First-principles data

DFT (r2SCAN) run on intermetallic CaScTiIr₂ (space group #119) finished: C11 = 145 GPa, C12 = 99.7 GPa, C13 = 95.0 GPa, C33 = 211 GPa, C44 = 30.7 GPa, C66 = 60.4 GPa
r2SCAN+rVV10 run on HgCd₃S₄ (mercury cadmium sulfide) (space group #31) finished: G = 15.1 GPa, E = 42.0 GPa, Poisson coefficient = 0.39, crystal density = 5.49 g/cm³, K = 62.5 GPa, universal anisotropy index A^U = 0.23
DFT (r2SCAN) run on Sr2PtCu (space group Amm2) finished: occupation n_5d per Pt atom = 9.5, centroid of the occupied Pt 5d PDOS (EF = 0) = -2.89 eV, occupation n_3d per Cu atom = 9.9, centroid of the occupied Cu 3d PDOS (EF = 0) = -2.82 eV
r2SCAN+U+rVV10 run on CsAg₂CrCl₈ (cesium silver chromium chloride) (space group #2) finished: formation energy = -1.10 eV atom⁻¹
DFT (r2SCAN) run on amorphous Ni50B30Ta20 (remark: a learned potential made the glass; this method failed its lab check) finished: combined electronic and vibrational thermal conductivity at 100 K = 1.73 W m⁻¹ K⁻¹, combined electronic and vibrational thermal conductivity at 150 K = 2.45 W m⁻¹ K⁻¹, combined electronic and vibrational thermal conductivity at 200 K = 3.13 W m⁻¹ K⁻¹, combined electronic and vibrational thermal conductivity at 250 K = 3.78 W m⁻¹ K⁻¹, combined electronic and vibrational thermal conductivity at 400 K = 5.74 W m⁻¹ K⁻¹, combined electronic and vibrational thermal conductivity at 500 K = 7.06 W m⁻¹ K⁻¹
DFT (r2SCAN) run on intermetallic HfGa₂Al₈ (space group #71) finished: cell volume per atom = 17.4 Å3/atom
r2SCAN+rVV10 run on HfS2 (space group P63/mmc), (0001) surface, ending in S over Hf finished: out-of-plane displacement of outer sulfur atoms (positive away from the slab centre) = 0.00 angstrom
hybrid DFT (HSE06) run on H₂Ti₆O₁₃ (space group #12), neutral vacant O site (site 6 of 7), 42-atom cell finished: calculated widest DOS gap near the Fermi level EF = 2.689 eV, calculated energy of the lowest unoccupied state relative to the highest occupied state = 1.776 eV
hybrid DFT (HSE06) run on intermetallic NbAl (space group #63) finished: lowest zone-center optical phonon frequency (negative if imaginary) = 121.2 cm-1
DFT (r2SCAN) run on LaPd6Pt6 (space group Immm) finished: cell volume per atom = 16.8 Å3/atom
AM05 run on melilite-type Sr₂MnGe₂OS₆, spins ferromagnetic (remark: doubtful: it includes the strain energy of another functional's geometry) finished: formation energy = -1.20 eV atom⁻¹
DFT (r2SCAN) run on LiTlBi2O6 (space group R3) finished: first-neighbor distance r(Li–O) = 2.09 angstrom, first-neighbor distance r(Bi–O) = 2.11 angstrom, first-neighbor distance r(Tl–O) = 2.19 angstrom
DFT (PBEsol) run on CuAsSe2, (100) film, about 8 Å thick (on the ordered crystal's own axes), with P for the outermost As finished: calculated Eg (direct) = 0.586 eV
hybrid DFT (HSE06) run on Nb2O2(SO4)3 (space group Pna21), C on O's site, site 4a at 0.21 0.47 0.04 finished: ε(+/2+) − Ev = 1.83 eV, Ec − ε(+/2+) = 2.92 eV, ε(0/+) − Ev = 3.36 eV, Ec − ε(0/+) = 1.39 eV, ε(-/0) − Ev = 4.04 eV, Ec − ε(-/0) = 0.71 eV
DFT (r2SCAN) run on La₂W₂O₉ (lanthanum tungsten oxide) (space group #2) finished: cell volume per atom = 13.5 Å3/atom; vs experiment: volume = 13.37 Å³/atom (293 K, diffraction)
r2SCAN+rVV10 run on Ca₃Al₂O₆ (calcium aluminum oxide) (space group #139) finished: crystal density = 3.58 g/cm³, decomposition energy (negative if stable) = 39 meV atom⁻¹, cohesive energy of the solid = 6.15 eV atom⁻¹; vs experiment: Ca3Al2O6 (cubic, Pa-3): density = 3.04 g/cm³ (298 K)